Ca5In2Sb6 (Pbam), at 300 K by r²SCAN+rVV10 -> lattice thermal conductivity κL 1.4 W m-1 K-1, monoisotopic lattice thermal conductivity 1.4 W m-1 K-1, lattice thermal conductivity at a crystallite size of 100 nm 1.1 W m-1 K-1, lattice thermal diffusivity (D_lat) 1.0 mm²/s, constant-volume heat capacity 1.33 MJ/(m³ K), mode-heat-capacity-weighted average anharmonic linewidth as a percentage of frequency 2.1; vs measured: thermal conductivity 1.1 W/(m K) (polycrystal, 320 K, less the electrons' part)
CaNbSi₂O₇ (C2), for T = 300 K by r2SCAN meta-GGA -> κL,a 4.2 W m-1 K-1, lattice thermal conductivity along the b axis 3.1 W m-1 K-1, κL,c 4.7 W m-1 K-1
KPt2Se3 (R-3m), at 300 K by r²SCAN+rVV10 -> lattice thermal conductivity κL 3.6 W m-1 K-1, monoisotopic lattice thermal conductivity 3.7 W m-1 K-1, lattice thermal conductivity at a crystallite size of 100 nm 2.1 W m-1 K-1, lattice thermal diffusivity (D_lat) 2.3 mm²/s, constant-volume heat capacity 1.59 MJ/(m³ K), mode-heat-capacity-weighted average anharmonic linewidth as a percentage of frequency 1.1
Mo2Te3Se (P-6m2), at 600 K by r²SCAN+rVV10 -> lattice thermal conductivity κL 9.9 W m-1 K-1, monoisotopic lattice thermal conductivity 10 W m-1 K-1, lattice thermal conductivity at a crystallite size of 100 nm 6.1 W m-1 K-1, lattice thermal diffusivity (D_lat) 5.9 mm²/s, constant-volume heat capacity 1.68 MJ/(m³ K), mode-heat-capacity-weighted average anharmonic linewidth as a percentage of frequency 0.86
SrAc₂H₄S₂ (I4/mmm), for T = 300 K by r2SCAN meta-GGA -> κL,a 9.8 W m-1 K-1, lattice thermal conductivity along the b axis 9.8 W m-1 K-1, κL,c 4.9 W m-1 K-1
MnGa4O8 (C2/m), at 300 K by r²SCAN+U -> lattice thermal conductivity κL 18 W m-1 K-1, monoisotopic lattice thermal conductivity 18 W m-1 K-1, lattice thermal conductivity at a crystallite size of 100 nm 9.9 W m-1 K-1, lattice thermal diffusivity (D_lat) 6.4 mm²/s, constant-volume heat capacity 2.76 MJ/(m³ K), mode-heat-capacity-weighted average anharmonic linewidth as a percentage of frequency 1.2
Gd₃ONSe₂ (C2/m), for T = 600 K by r2SCAN meta-GGA -> lattice thermal conductivity κL 1.9 W m-1 K-1, monoisotopic lattice thermal conductivity 2.0 W m-1 K-1, lattice thermal conductivity at a crystallite size of 100 nm 1.6 W m-1 K-1, lattice thermal diffusivity (D_lat) 1.0 mm²/s, constant-volume heat capacity 1.87 MJ/(m³ K), mode-heat-capacity-weighted average anharmonic linewidth as a percentage of frequency 2.9
Na₂MgCl₄ (Pbam), for T = 300 K by r2SCAN meta-GGA -> κL,a 0.99 W m-1 K-1, lattice thermal conductivity along the b axis 1.0 W m-1 K-1, κL,c 2.0 W m-1 K-1
MnSnO4 (I-4m2), at 300 K by r²SCAN+U -> lattice thermal conductivity κL 14 W m-1 K-1, monoisotopic lattice thermal conductivity 14 W m-1 K-1, lattice thermal conductivity at a crystallite size of 100 nm 9.3 W m-1 K-1, lattice thermal diffusivity (D_lat) 5.5 mm²/s, constant-volume heat capacity 2.54 MJ/(m³ K), mode-heat-capacity-weighted average anharmonic linewidth as a percentage of frequency 2.1
Sr₃TiGe₂O₉ (P3̄m1), for T = 300 K by r2SCAN meta-GGA -> lattice thermal conductivity κL 8.4 W m-1 K-1, monoisotopic lattice thermal conductivity 8.4 W m-1 K-1, lattice thermal conductivity at a crystallite size of 100 nm 6.5 W m-1 K-1, lattice thermal diffusivity (D_lat) 2.9 mm²/s, constant-volume heat capacity 2.89 MJ/(m³ K), mode-heat-capacity-weighted average anharmonic linewidth as a percentage of frequency 2.5
NaUO3 (Pnma), at 300 K by r²SCAN+U -> κL,a 3.7 W m-1 K-1, lattice thermal conductivity along the b axis 3.9 W m-1 K-1, κL,c 3.8 W m-1 K-1
LiSr₃RuO₆ (R3̄c), for T = 300 K by r2SCAN meta-GGA -> lattice thermal conductivity κL 3.2 W m-1 K-1, monoisotopic lattice thermal conductivity 3.2 W m-1 K-1, lattice thermal conductivity at a crystallite size of 100 nm 2.5 W m-1 K-1, lattice thermal diffusivity (D_lat) 1.3 mm²/s, constant-volume heat capacity 2.53 MJ/(m³ K), mode-heat-capacity-weighted average anharmonic linewidth as a percentage of frequency 4.5